Calculated properties

Q: What does hybrid DFT (HSE06) give for tin dioxide (C2/m, monoclinic)?
A: The volume is 14.0 Å³ per atom.
Experimentally, SnO2 (P42/mnm) has a volume of 11.91 Å³/atom (diffraction).

Task: estimate the WC result for NaAlAsH (P63mc, hexagonal) (-1% uniaxial strain along [11-20]).
Answer: volume 18.4 Å³ per atom

Q: What does DFT (r2SCAN) give for Pt5Zn2Si (Pbam, orthorhombic)?
A: The volume is 14.4 Å³ per atom.

Task: estimate the BEEF-vdW result for Nb3Mo2Rh (P4/mmm, tetragonal).
Answer: volume 16.7 Å³ per atom

Q: What does LDA+U give for KGdTe4 (P4/nbm, tetragonal)?
A: The volume is 31.8 Å³ per atom.
In the lab, it shows a volume of 33.85 Å³/atom (diffraction).

Q: What does hybrid DFT (HSE06) give for VRh (Pmma, orthorhombic)?
A: The volume is 13.3 Å³ per atom.
As measured, VRh (P4/mmm) has a volume of 13.58 Å³/atom (diffraction).

Q: What does DFT (r2SCAN) give for titanium monoselenide (Pnma, orthorhombic)?
A: The volume is 17.6 Å³ per atom.
When it is measured, the volume is 17.56 Å³/atom (diffraction).

Task: estimate the DFT (PBEsol) result for Zn2Al7 (P-31m, trigonal).
Answer: volume 15.8 Å³ per atom

Task: estimate the GFN1-xTB (tight binding) result for Pb5Sn2Se2Te5 (R3m, rhombohedral) (at 1 GPa).
Answer: volume 27.2 Å³ per atom

Q: What does HSEsol give for Sr5O4(O2) (C2/m, monoclinic)?
A: The volume is 15.9 Å³ per atom.

Task: estimate the DFT (r2SCAN) result for La2Ir2Pd (C2/m, monoclinic).
Answer: volume 21.9 Å³ per atom

Q: What does r2SCAN+rVV10 give for C30H10Eu4O26 (P-1, triclinic)?
A: The volume is 10.7 Å³ per atom.

Task: estimate the DFT (r2SCAN) result for LiSr2Ge3 (Fmmm, orthorhombic).
Answer: volume 25.0 Å³ per atom

Q: What does r2SCAN+rVV10 give for Au(SeO3)Br (P-1, triclinic)?
A: The volume is 18.3 Å³ per atom.

Q: What does rSCAN give for MgScAu2 (Fm-3m, cubic)?
A: The volume is 18.4 Å³ per atom.

Task: estimate the PET-OMat-S (machine-learned potential) result for L21 MnPd2In (at 5 GPa).
Answer: volume 15.9 Å³ per atom

Task: estimate the DFT (r2SCAN) result for LaSc4Zn5 (P4/mmm).
Answer: volume 19.8 Å³ per atom

Task: estimate the DFT (r2SCAN) result for Sr2Au3Al6 (P-62m, hexagonal).
Answer: volume 21.4 Å³ per atom

Task: estimate the r2SCAN+rVV10 result for Cd2ZnSe2S (Cmc21, orthorhombic).
Answer: volume 25.1 Å³ per atom

Q: What does PET-OMat-S (machine-learned potential) give for Mg8Bi (I4/mmm)?
A: The volume is 23.8 Å³ per atom.

Task: estimate the DFT (r2SCAN) result for YScO2S (P4mm).
Answer: volume 17.0 Å³ per atom

Task: estimate the PET-OMAD-S (machine-learned potential) result for NbSi4C5 (I-4m2, tetragonal).
Answer: volume 11.1 Å³ per atom

Task: estimate the r2SCAN+rVV10 result for Li2SrPbBr6 (R3, rhombohedral).
Answer: volume 28.8 Å³ per atom

Q: What does DFT (r2SCAN) give for NiFe2S3 (R-3c)?
A: The volume is 15.0 Å³ per atom.

Task: estimate the r2SCAN+U result for K2AgNiCl6 (I4/m, tetragonal).
Answer: volume 24.2 Å³ per atom

Task: estimate the r2SCAN+rVV10 result for FrAuI3 (I4/mmm).
Answer: volume 41.0 Å³ per atom

Q: What does DFT (r2SCAN) give for Sc6O3N2 (C2/m, monoclinic)?
A: The volume is 12.3 Å³ per atom.

Q: What does CHGNet 0.3.0 (machine-learned potential) give for W2Mo (Cmcm, orthorhombic) (+1.6% biaxial strain in the (001) plane)?
A: The volume is 16.3 Å³ per atom.

Task: estimate the DFT (r2SCAN) result for Mg4BeSi5F30 (P-1, triclinic).
Answer: volume 10.7 Å³ per atom

Task: estimate the hybrid DFT (HSE06) result for CsKInBi (R3m).
Answer: volume 45.5 Å³ per atom

Q: What does DFT (PBEsol) give for MgTiCuZn (F-43m, cubic)?
A: The volume is 14.8 Å³ per atom.

Q: What does DFT (r2SCAN) give for V3B4 (Immm, orthorhombic)?
A: The volume is 8.4 Å³ per atom.
Experimentally, V3B4 (Immm) has a volume of 8.62 Å³/atom (295 K, diffraction).